Simulation summary

Y-Cu compound YCu₂ (P6/mmm, no. 191) by DFT (PBE) -> net magnetic moment 0.00 μB per atom
InOI (Pmmn), start: r²SCAN by G0W0@r2SCAN -> least direct gap by G0W0 from r2SCAN 2.88 eV, excess of the least direct gap over the band gap by G0W0 from r2SCAN 0.23 eV
scheelite lanthanum niobate by DFT (r2SCAN) -> electronic permittivity by r2SCAN 4.33
cesium niobium sulfide CsNb₃S₆ (P6₃/mcm, no. 193) by DFT (r2SCAN) -> computed band gap 0.00 eV
Nb-Ta compound NbTa₃ (P4/mmm, no. 123), on the lattice of NbMo3 by vdW-DF2 -> density of states within about 0.2 eV of the Fermi level 1.380 states/eV per atom, mean Fermi velocity 5.279 10⁵ m/s
Mo-Ir-Cu compound Mo₂IrCu (P4mm, no. 99) by DFT (PBEsol) -> formation energy 0.16 eV per atom
InGaSSe (P3m1, no. 156), 2D sheet, 2 layers by PET-OMAD-S+D3(BJ) (machine-learned potential) -> cleavage energy 0.44 J/m²
SrCaPd (F-43m) by DFT (r2SCAN) -> net magnetic moment 0.00 μB per atom
Bi₃SbTe₆ (Cm, no. 8), 2D sheet, 1 layer by SevenNet-0+D3(BJ) (machine-learned potential) -> cleavage energy 0.43 J/m²
radium strontium tungsten oxide Ra₂SrWO₆ (I4/m, no. 87) by DFT (r2SCAN) -> density 8.30 g/cm³, energy above competing phases -59 meV/atom, cohesive energy 5.92 eV/atom
Cd₂ZrF₈·6H₂O (C2/c, no. 15) by r2SCAN+rVV10 -> formation energy -1.91 eV per atom
Nb (Im-3m), at 1.5 GPa by PET-OMAD-S (machine-learned potential) -> longitudinal speed of sound in a polycrystal 4.537 km/s, transverse speed of sound in a polycrystal 1.604 km/s, elastic Debye temperature 209.6 K [observed: Nb (Im-3m) at ambient pressure: longitudinal speed of sound = 5068 m/s (293 K), transverse speed of sound = 2.1 km/s (polycrystal, 293 K); Nb (bcc, Im-3m) at ambient pressure: Debye temperature = 276 K (calorimetric)]